Computed values

La3Cu3Si (lanthanum copper silicide) [C2/m] by r2SCAN => Si 3p orbital occupancy per atom 3.2, barycentre of the filled part of the Si 3p band referenced to the Fermi energy -2.30 eV
MnCrTeO6 [C2/c] by r2SCAN+U => band gap pressure coefficient 32.9 meV/GPa, computed band-gap deformation potential dE_g/d ln V -4.66 eV, relative change in magnetic moment per unit volumetric strain, (dM/M)/(dV/V) 0.28, bulk modulus of elasticity 142 GPa
Sc-Mg-Pt compound Sc5Mg4Pt4 [I4/m] by r2SCAN => Sc 3d orbital occupancy per atom 1.9, barycentre of the filled part of the Sc 3d band referenced to the Fermi energy -2.09 eV, Pt 5d orbital occupancy per atom 9.2, barycentre of the filled part of the Pt 5d band referenced to the Fermi energy -3.74 eV
Nb4AgSnC2 (niobium silver tin carbide) [P-6m2] by r2SCAN => formation energy from the elements -0.36 eV atom⁻¹
HgZnSiO4 [I-4] by HSE06 => computed min. direct gap 3.42 eV
Mn-Co-Ga compound Mn3Co4Ga [I4/mmm] by r2SCAN => maximum local moment m_max 3.12 μ_B, magnetic polarization J 1.55 T, absolute value of the spin polarization at E_F 72 %, min(E_non-FM) − E_FM 92 meV per magnetic atom
ErBi [Fm-3m], holes by HSE06 => peak τ-scaled power factor σS²/τ at 300 K 0.30 ×10¹⁰ W/(m K² s), peak τ-scaled power factor σS²/τ at 600 K 1.1 ×10¹⁰ W/(m K² s), peak τ-scaled power factor σS²/τ at 900 K 2.2 ×10¹⁰ W/(m K² s)
W4VC5 (tungsten vanadium carbide) [P-6m2] by r2SCAN-L => formation energy from the elements -0.21 eV atom⁻¹
BiAl2O5 (bismuth aluminum oxide) [P4/mmm] by r2SCAN+rVV10 => volume per atom 12.5 A^3/atom
FrNa2AsO4 [I-42m] by r2SCAN => total (electronic + ionic) dielectric constant 6.8
α-sodium iridate by r2SCAN => maximum integrated spin magnetization within an atomic sphere 0.45 μ_B [experiment: ordered moment 0.22 μB (single crystal, for Ir, single-crystal neutron diffraction)]
Cu2MgSiSe2S2 [C2] by r2SCAN => electric field gradient V_zz at S 10.3 ×10²¹ V/m², (V_xx − V_yy)/V_zz at the S site 0.08, abs(C_Q) for S 17.3 MHz, highest S NQR frequency 8.65 MHz
NbV3Sn2C2 (niobium vanadium tin carbide) [P3m1] by r2SCAN => electric field gradient V_zz at Nb 2.96 ×10²¹ V/m², (V_xx − V_yy)/V_zz at the Nb site 0.00, abs(C_Q) for Nb 22.9 MHz, highest Nb NQR frequency 3.82 MHz
Sr-Pd-Cu-Al compound SrPdCuAl [R3m] by r2SCAN => CIE L* 82, CIELAB a* (+ red, − green) 5, b* (CIELAB color) 10, colour coordinate C* (CIELAB) 12
Pb4MgSe2Te3 [R3m] by GFN1-xTB (tight binding) => volume per atom 27.0 A^3/atom
MgCr2F12 (magnesium chromium fluoride) [P-1] by r2SCAN+U+rVV10 => elastic modulus c44 14.5 GPa, elastic modulus c55 8.6 GPa, elastic modulus c66 20.2 GPa, elastic modulus c14 -4.3 GPa, elastic modulus c15 2.2 GPa, elastic modulus c16 -0.5 GPa
Ni-Au-Zn compound NiAu5Zn6 [Immm] by r2SCAN => Ni 3d partial density of states at the Fermi level per eV per Ni atom 0.61, Au 5d partial density of states at the Fermi level per eV per Au atom 0.056, Zn 3d partial density of states at the Fermi level per eV per Zn atom 0.005
C14H9N3O3 [P21] by r2SCAN + spin-orbit coupling => electronic band gap at the r2SCAN+SOC level 2.22 eV
Ca2Pt4InSi3 (calcium platinum indium silicide) [P-4m2] by r2SCAN => bandwidth of hyperbolic dispersion 0.00 eV, mean interband ε″ (800–2500 nm) 44
HgGaSSe [R3m] by MGGAC => density of states within about 0.2 eV of the Fermi energy 0.584 states/eV per atom
Gd2Ti4O11 [C2/c] by r2SCAN => elastic modulus c46 2.9 GPa
InAl3Te4 [P63mc] by HSE06+D3(BJ) => strong optical absorption onset E_onset at 10 μm⁻¹ 2.932 eV, R at 589 nm 26.53 %, refractive index at 589 nm 3.124, imaginary part of the refractive index at 589 nm 0.015, refractive index at 193 nm 1.363, imaginary part of the refractive index at 193 nm 2.643
GaAl3O6 [C2/m] by r2SCAN => formation energy from the elements -2.99 eV atom⁻¹
P63/mmc Mg(10-10) on I41/amd GdVO4(110) by r2SCAN+rVV10 => shortest distance across the interface 2.02 Å, interfacial dipole -0.99 eV